First-principles data

Q: What does r2SCAN give for WMoRhIr (Pmmm, no. 47)?
A: The states at Fermi level with spin-orbit coupling is 0.44 per eV per atom.

Task: estimate the PBEsol result for wurtzite InSb (biaxially strained by -1.5% in the (0001) plane).
Answer: volume 33.9 Å³/atom
Measurements on unstrained InSb (F-43m) find a volume of 33.85 Å³/atom (diffraction).

Task: estimate the r²SCAN+U result for Cr6(P3O10)(P2O7)2 (P21/m, no. 11).
Answer: electron density of states mass 14 m_e, effective density of conduction states at 300 K 1.3e+21 per cm³, distance to the next conduction band of its spin 0.00 eV, hole density of states mass 14 m_e, effective density of valence states at 300 K 1.4e+21 per cm³ and distance to the next valence band of its spin 0.00 eV

Q: What does PET-MAD-S 1.6 (machine-learned potential) give for Ca2Sn2GeP (P4mm, no. 99)?
A: The volume is 26.7 Å³/atom.

Task: estimate the r²SCAN+rVV10 result for Pt2BiTe (P-3m1, no. 164).
Answer: states at the Fermi level per eV per atom of its element (Pt 5d) 0.32, states at the Fermi level per eV per atom of its element (Bi 6s) 0.036, states at the Fermi level per eV per atom of its element (Bi 6p) 0.28, states at the Fermi level per eV per atom of its element (Te 5s) 0.015 and states at the Fermi level per eV per atom of its element (Te 5p) 0.70

Task: estimate the r²SCAN+rVV10 result for Sr11InSb9 (Iba2, no. 45).
Answer: bulk over shear modulus 1.48, longitudinal sound speed 3.65 km/s, transverse sound speed 2.17 km/s, mean sound speed 2.41 km/s, Debye temperature 221 K and minimum lattice thermal conductivity 0.42 W/(m K)

Q: What does r2SCAN give for chalcopyrite AgAlS2 (I-42d, no. 122) (remark: signs depend on the cell's orientation)?
A: The electrons' part of the Pockels coefficient (r41) is -0.52 pm/V and the electrons' part of the Pockels coefficient (r63) is -0.49 pm/V.

Q: What does r²SCAN+U+rVV10 give for CsNaWBr6 (P-31c, no. 163)?
A: The field gradient Vzz (Cs) is -5.75 ×10²¹ V/m², the field gradient's asymmetry (Cs) is 0.00, the quadrupole coupling size (Cs) is 0.477 MHz, the highest NQR line (Cs) is 0.102 MHz, the field gradient Vzz (Na) is 0.25 ×10²¹ V/m² and the field gradient's asymmetry (Na) is 0.00.